r²SCAN+rVV10 gives AlIn₃Sb₄(001) surface in I-42m, tetragonal (outermost layer a half layer of In, subsurface 2 Sb, from the bulk band edges) a surface electron affinity (EA) of 3.98 eV.
r2SCAN predicts that InZnON in Pca2₁, orthorhombic (at 600 kelvin) has a 3rd-order/2nd-order force ratio in percent for thermal displacements with classical statistics of 28, a Γ_4ph as a percentage of Γ_total for heat-carrying phonons of 16 and a percentage contribution of tunneling to thermal conductivity of 3.
r²SCAN+rVV10 with HSE06 band edges predicts that I4/mmm WSi2(110) on Imma MgB7(001) (remark: this method failed a lab check: a barrier's change between two metals on one substrate) has a barrier height Φ_Bn of 0.62 eV and a barrier height Φ_Bp of 1.54 eV.
r²SCAN+rVV10 gives I4/mmm NbGa₃(001) on Cm boron carbide (010) (remark: this method failed a lab check: work of separation) a work per unit area to separate the interface into two free surfaces of 3.42 J/m^2.
r2SCAN gives Na2BeSiO4 in P21/c a Pugh's ratio B/G of 1.68, a longitudinal acoustic velocity of 7.70 km/s, a transverse speed of sound of 4.44 km/s, a Debye velocity of 4.93 km/s, a T_D of 665 K and a minimum lattice thermal conductivity of 1.9 W/mK.
r²SCAN+rVV10 gives amorphous 92SiO₂-8ZrO₂ (mol%) (remark: a learned potential made the glass) a minimum thermal conductivity κ_min at 300 K from the Cahill model of 0.99 W/mK, a high-temperature limit of the Cahill-Pohl minimum thermal conductivity of 1.1 W/mK, a P-wave velocity V_P of 5.51 km/s and a transverse sound speed c_T of 3.33 km/s.
r²SCAN+rVV10 gives FeCoSe₄ in P2/m, monoclinic (remark: metallic, and in good metals electrons carry most of the heat) a Pugh's ratio B/G of 2.34, a longitudinal acoustic velocity of 3.53 km/s, a transverse speed of sound of 1.85 km/s, a Debye velocity of 2.06 km/s, a T_D of 232 K and a minimum lattice thermal conductivity of 0.57 W/mK.
r2SCAN gives Sn₃In₄ in R-3m, rhombohedral an interband ε_2 at 3 eV of 4.3 and an interband ε_2 at 5 eV of 3.2.
r2SCAN gives SrGe₂B₂O₈ in Pnma, orthorhombic (at 600 kelvin) a κ_ph ∥ a of 2.0 W/mK, a κ_L along b of 2.2 W/mK and a phonon thermal conductivity parallel to c of 1.7 W/mK.
r2SCAN predicts that AgAcS₂ in P2₁/c, monoclinic has an energy above the convex hull of 0.0 meV/atom, an atomisation energy per atom of 4.75 eV atom⁻¹, a ρ of 6.76 g/cm³ and a formation energy E_f calculated with spin–orbit coupling (SOC) of -1.672 eV atom⁻¹.
r²SCAN+U+rVV10 gives WF₅ in C2/c, monoclinic an average second-order on-site IFC of W atoms of 777 N/m and an average second-order on-site IFC of F atoms of 166 N/m.
r2SCAN predicts that Pd₃MgCa₃ in Cmcm, orthorhombic has an occupation n_4d per Pd atom of 9.7 and a normalized first moment of the occupied Pd 4d projected density of states about E_F of -2.98 eV.
MS-PBEl gives Fe substituting for Rh in Hf2RuRh in Fm-3m (1 in 8) (remark: doubtful: it includes the strain energy of another functional's geometry) a substitutional energy of 0.88 eV.
r2SCAN predicts that cubic ZnIn2S4 in Fd-3m (temperature: 300) has a lattice thermal conductivity along the most conductive direction at 300 K (BTE, r2SCAN) of 6.42 W/mK, a mean κ_lat at 300 K with no phonon–isotope scattering (r2SCAN phonon BTE) of 6.45 W/mK, a four-phonon (4ph) share of scattering among the phonons responsible for heat transport at 300 K from the Peierls–Boltzmann equation in r2SCAN of 9.2 %, a mean free path above which phonons carry half of the heat at 300 K (Boltzmann transport, r²SCAN) of 148.7 nm, a lattice contribution to the thermal conductivity along a at 300 K (Boltzmann transport, r2SCAN functional) of 6.42 W/mK and a lattice thermal cond. κ_latt ∥ b (T = 300 K, r2SCAN, Boltzmann eq.) of 6.42 W/mK.
r2SCAN gives Pd4AuIn in C2/m (remark: metallic, and in good metals electrons carry most of the heat) a Pugh's ratio B/G of 3.63, a longitudinal acoustic velocity of 4.19 km/s, a transverse speed of sound of 1.88 km/s, a Debye velocity of 2.12 km/s, a T_D of 251 K and a minimum lattice thermal conductivity of 0.70 W/mK.
r2SCAN predicts that Sc5In2Sb in I4/mcm has an average partial charge on scandium by Bader partitioning of 1.25 e, an average partial charge on indium by Bader partitioning of -1.90 e and an average partial charge on antimony by Bader partitioning of -2.14 e.
r²SCAN shifted to the HSE06 gap predicts that LiP₅ in Pna2₁, orthorhombic has a calculated absorption onset relative to the band gap of 0.30 eV, a photon energy hν at the 10 per micron onset of direct absorption of 2.60 eV, a direct optical absorption coefficient α at λ = 589 nm of 0.078 per μm and a η_max of an ideal 0.5 μm thick solar cell (direct transitions only) of 15.0 %.
r2SCAN predicts that Ni₂ScGe in P6₃/mmc, hexagonal (remark: metallic, and in good metals electrons carry most of the heat) has a carrier thermal conductivity LσT at 300 K calculated with PBEsol of 49 W/mK, a Pugh's ratio B/G of 1.97, a longitudinal acoustic velocity of 5.92 km/s, a transverse speed of sound of 3.26 km/s, a Debye velocity of 3.63 km/s, a T_D of 447 K and a minimum lattice thermal conductivity of 1.2 W/mK.
linear response in r²SCAN predicts that BiTh3Te2 in P-3m1 has an e-ph coupling parameter λ from the r²SCAN meta-GGA of 0.22.
r2SCAN predicts that ZnCuPtMg₃Y₃ in P-6, hexagonal has a modulus of the zinc nuclear quadrupole coupling e²Qq/h of 6.72 MHz and a highest zero-field quadrupole resonance frequency of the Zn nuclei of 2.02 MHz.
r2SCAN predicts that ilmenite-type KSbO₃ has a largest ω_LO among the polar modes of 671 cm-1.
rVV10 predicts that CdPb₃SSe₃ in Imm2, orthorhombic (biaxially strained by -0.5% in the (001) plane) has a lowest q = 0 optical phonon frequency ν_opt (minus sign if imaginary) of 27.21 cm-1.
Measurements on AlSb (F-43m) find a volume of 28.86 Å³/atom (diffraction). r²SCAN+rVV10 predicts that AlSb has an average volume per atom of 29.2 Å3/atom.
r2SCAN predicts that BaFe4B4 in P42/n has an EFG V_zz (B) of 1.18 ×10²¹ V/m², an EFG asymmetry (B) of 0.55, a modulus of the boron nuclear quadrupole coupling e²Qq/h of 1.16 MHz and a highest zero-field quadrupole resonance frequency of the B nuclei of 0.610 MHz.